DFT results

[DFT-HSE06] ZrGeTe4 (Cmc21, #36), r2SCAN+rVV10 optimized structure: calculated energy band gap = 0.8 eV [experiment: band gap 0.5 eV (photoresponse onset)]
[DFT-r2SCAN] Ba2PdAg3Sn4 (P-4m2): real relative permittivity (n² − k²) at 633 nm = -7.6, imaginary part of the dielectric function at 633 nm = 8.8